First-principles data

When Lu2CdO4 [Fd-3m] is calculated with r2SCANh, the net magnetic moment μ is 0.00 μ_B/atom.
When LiPb [R-3m] is calculated with r²SCAN, the net magnetic moment μ is 0.00 μ_B/atom.
We ran LDA on Ge2SSe [P21/m] and found that its m_e* is 0.25 m0.
When NaCaTi2VSiO10 [C2] is calculated with r²SCAN, the incompressibility is 98 GPa.
We ran r2SCAN+rVV10 on Ti3O5F [P4/mmm] and found that its net magnetic moment μ is 0.00 μ_B/atom.
When FeGa2Se4 [I-4] is calculated with r²SCAN, the density is 4.95 g/cc, the formation energy with respect to competing phases is 11 meV/atom and the cohesive energy is 3.53 eV atom⁻¹.
When Na3NXe [Pm-3m] is calculated with r2SCAN+rVV10, the net magnetic moment μ is 0.00 μ_B/atom.
When cubic barium fluoride is calculated with GW (G0W0 from LDA), the calculated minimum direct energy gap is 10.11 eV. Measurements on BaF2 (Fm-3m) find a smallest direct gap of 11.0 eV (far-UV reflectance).